Q: What does r2SCAN give for EuAgP (No. 194)?
A: The mass density is 7.28 g/cc, the energy relative to competing phases is -6 meV per atom, the E_coh is 3.71 eV/atom and the Fermi-level density of states is 0.13 per eV per atom.

Q: What does r2SCAN give for Rb2GaB5O10·4H2O (No. 20)?
A: The volume is 11.5 Å³ per atom.

Task: estimate the r2SCAN+rVV10 result for HfTe (P4/nmm).
Answer: volume 24.7 Å³ per atom

Q: What does r2SCAN+U give for LuFe4Hf3O12 (No. 7)?
A: The calculated lowest direct bandgap is 1.84 eV.

Task: estimate the r2SCAN, of the electrons alone, at long wavelengths result for Sr2BiI (R-3m).
Answer: linear birefringence 0.202 and refractive index 2.503

Experiment gives HgCrO4 (monoclinic) a density of 6.06 g/cm³ (298 K).
Task: estimate the r2SCAN+U result for HgCrO4 (Cmcm).
Answer: mass density 5.85 g/cc

When Cs2PtC2 (P-3m1) is measured, the volume is 28.71 Å³/atom (diffraction).
Q: What does MS2 give for Cs2PtC2 (No. 164)?
A: The volume is 29.1 Å³ per atom.

Task: estimate the r2SCAN result for RbSb(PF6)F3 (R3m).
Answer: formation energy -2.81 eV/atom

Q: What does r2SCAN give for Th3PaO8 (I4/mmm) (remark: the magnetic order is undecided)?
A: The net magnetic moment μ is 0.08 μB/atom.

Q: What does r2SCAN+rVV10 give for Cs3MgBrCl4 (No. 140)?
A: The formation energy is -2.26 eV/atom.

Task: estimate the r2SCANh result for Ba8Bi2P3I (No. 5).
Answer: formation energy -1.38 eV/atom

Experiment gives Rh (Fm-3m) a volume of 13.75 Å³/atom (diffraction).
Task: estimate the PBE result for fcc Rh.
Answer: volume 14.1 Å³ per atom

Task: estimate the HSE06@PBE result for ordered Ge0.5Si0.5C (No. 160).
Answer: calculated band gap 1.05 eV

Q: What does r2SCAN+rVV10 give for demicheleite-(Br) (BiSBr)?
A: The static dielectric constant is 35.4.

Task: estimate the PBEsol result for NaLiMnO2 (No. 24).
Answer: calculated lowest direct bandgap 1.07 eV

Q: What does r2SCAN give for β-CoAl (-1% biaxial strain in the (001) plane)?
A: The average DOS within approximately ±0.2 eV of the Fermi level is 0.348 states/eV per atom, the average vF is 2.945 10⁵ m/s, the direction-averaged Drude plasma frequency is 3.830 eV, the Drude plasma frequency for light polarized in the basal plane is 3.772 eV, the c-axis unscreened plasma energy is 3.945 eV and the product of resistivity and electron mean free path, averaged over directions is 19.50 10⁻¹⁶ Ω m².